Simulation summary

hexagonal zinc sulfide (ZnS) (P6<sub>3</sub>mc) (at 5 GPa) was studied in SevenNet-0 (machine-learned potential), where its volume equals 19 Å³/atom. In experiments on ZnS (8-layer polytype, P63mc) at ambient pressure, the volume is 19.71 Å³/atom (diffraction).

Ba2Au4Sn3Bi (P-4m2) was studied in DFT (r2SCAN), where its volume equals 27 Å³/atom.